Simulation summary

1. Ca5PdO6 (No. 12): DFT (r2SCAN) hole effective mass mh* at 18° from [100] 42 m₀
2. Gd2P3N7 (No. 113): DFT (r2SCAN) average electron effective mass 1.90 m₀
3. IrCuB (No. 43): DFT (r2SCAN) atomic volume 11.7 Å³/atom; vs measured: volume = 11.74 Å³/atom (diffraction)
4. PdPtSe2 (No. 115): DFT (r2SCAN) atomic volume 21.8 Å³/atom
5. La3SbO7 (No. 63): DFT (r2SCAN) convex hull distance ΔE_hull 5 meV per atom, cohesive energy Ec 6.26 eV per atom, theoretical density 6.41 g/cm^3, heat of formation with spin-orbit effects included -3.150 eV per atom
6. LaHfF7 (P21): DFT (r2SCAN) highest transverse thin-film piezoelectric coefficient e31,f 0.12 C/m², highest piezoelectric harvester figure of merit 0.21 GPa
7. CuCNSe (R3m): WC atomic volume 19.9 Å³/atom
8. Ag2ScInO4 (No. 164), In_Ag, reservoirs: phases into which the host would decompose: r2SCAN with HSE06 band edges (remark: further charges may be stable) formation energy with the Fermi level at midgap 3.00 eV